{"compound": "Ga2AlAs2Sb", "space_group": "I-4m2, tetragonal", "method": "optB88-vdW", "remark": "doubtful: the gap is so narrow that the bands may be crossed or inverted", "calculated bandgap [eV]": 0.0}
{"compound": "KClO4", "space_group": "P4_12_12, tetragonal", "experimental value": "KClO4 (Pnma): band gap = 6.0 eV (approximate value)", "method": "evGW0", "calculated bandgap [eV]": 10.4}
{"compound": "SiC", "space_group": "P-6m2, hexagonal", "system": "-0.5% equibiaxial strain in (0001)", "experimental value": "unstrained SiC (4H, P63mc): band gap = 3.2 eV (300 K)", "method": "hybrid DFT (HSE06)", "calculated bandgap [eV]": 2.4}
{"compound": "KBi3O4Cl2", "space_group": "Amm2, orthorhombic", "method": "hybrid DFT (HSE06)", "calculated bandgap [eV]": 3.6}
{"compound": "lucabindiite (KAs4O6Cl)", "method": "hybrid DFT (HSE06)", "calculated bandgap [eV]": 4.6}
{"compound": "Pb2MgWO6", "space_group": "Fm-3m, cubic", "method": "hybrid DFT (HSE06)", "calculated bandgap [eV]": 3.5}
{"compound": "Na6Si2O7", "space_group": "P1, triclinic", "method": "hybrid DFT (HSE06)", "calculated bandgap [eV]": 5.0}
{"compound": "Cs4BaI6", "space_group": "C2/m", "method": "hybrid DFT (HSE06)", "calculated bandgap [eV]": 5.1}
{"compound": "(11-20) BeZnO2 surface", "space_group": "P3m1, trigonal", "system": "film thickness 4.5 Å", "method": "rSCAN", "calculated bandgap [eV]": 3.1}
{"compound": "CsCaH3", "space_group": "Pm-3m", "method": "GLLB-SC", "calculated bandgap [eV]": 6.5}
{"compound": "AlB2N3", "space_group": "I-4m2, tetragonal", "system": "+0.5% equibiaxial strain in (100)", "method": "DFT (PBEsol)", "calculated bandgap [eV]": 3.0}
{"compound": "RbCl3", "space_group": "Pnma", "method": "hybrid DFT (HSE06)", "calculated bandgap [eV]": 4.0}
{"compound": "Sr2PdO3", "space_group": "Immm, orthorhombic", "method": "hybrid DFT (HSE06)", "calculated bandgap [eV]": 2.1}
{"compound": "antifluorite Li2S", "space_group": "Fm-3m", "method": "GW (G₀W₀@PBE)", "calculated bandgap [eV]": 5.0}
{"compound": "YAlN2", "space_group": "P3m1, trigonal", "method": "HSE06@PBE", "calculated bandgap [eV]": 2.9}
{"compound": "PuCoC2", "space_group": "Amm2", "method": "DFT (r2SCAN)", "calculated bandgap [eV]": 0.0}
{"compound": "Co2ZrPb", "space_group": "Fm-3m", "method": "DFT (r2SCAN)", "calculated bandgap [eV]": 0.0}
{"compound": "LiCuZrS3", "space_group": "P2_1/m, monoclinic", "method": "r²SCAN+rVV10", "calculated bandgap [eV]": 0.9}
{"compound": "Ba2ZrTiO6", "space_group": "P4mm, tetragonal", "system": "+3% equibiaxial strain in (001)", "experimental value": "unstrained Ba2ZrTiO6 (alloy, Pm-3m): band gap = 3.3 eV (diffuse reflectance)", "method": "GW (G₀W₀@PBE)", "calculated bandgap [eV]": 3.8}
{"compound": "Al3P2As", "space_group": "I-4m2", "method": "DFT (PBE)", "calculated bandgap [eV]": 1.5}
{"compound": "CaBe2P2", "space_group": "P-3m1, trigonal", "method": "DD-r²SCANH", "calculated bandgap [eV]": 1.6}
{"compound": "GaAlSb2", "space_group": "P-4m2, tetragonal", "method": "DFT (PBE)", "calculated bandgap [eV]": 0.3}
{"compound": "Be3B3C3N", "space_group": "P6_3/mmc, hexagonal", "method": "DFT (r2SCAN)", "calculated bandgap [eV]": 0.4}
{"compound": "Li2TaNbO6", "space_group": "C2, monoclinic", "system": "+1% uniaxial strain parallel to [010]", "method": "HSE06@PBE", "calculated bandgap [eV]": 5.8}
{"compound": "LiCu3SiS4", "space_group": "P-43m, cubic", "method": "hybrid DFT (HSE06)", "calculated bandgap [eV]": 2.1}
{"compound": "Cd3BeTe4", "space_group": "P-4m2", "method": "hybrid DFT (HSE06)", "calculated bandgap [eV]": 1.9}
{"compound": "Cs3VTe4", "space_group": "I-43m, cubic", "method": "DFT (r2SCAN)", "calculated bandgap [eV]": 1.1}
{"compound": "Th(CO3)(TeO3)", "space_group": "P2_1/c, monoclinic", "method": "hybrid DFT (HSE06)", "calculated bandgap [eV]": 5.4}
{"compound": "chernovite-(Y) (YAsO4)", "method": "HSE06@PBE", "calculated bandgap [eV]": 5.7}
{"compound": "half-Heusler VFeSb", "method": "GW (G₀W₀@PBE)", "calculated bandgap [eV]": 0.5}
{"compound": "SbF3", "space_group": "C2/c, monoclinic", "experimental value": "SbF3 (Ama2): optical gap = 4.3 eV (UV-vis-NIR absorption edge)", "method": "HSE06+D3", "calculated bandgap [eV]": 5.1}
{"compound": "2H-WSe2", "space_group": "P6_3/mmc, hexagonal", "system": "ε_biax = +4.5% in the (0001) plane, all other strains zero", "experimental value": "WSe2 (P63/mmc): band gap = 1.2 eV (n-type)", "method": "HSE06@PBE", "calculated bandgap [eV]": 1.1}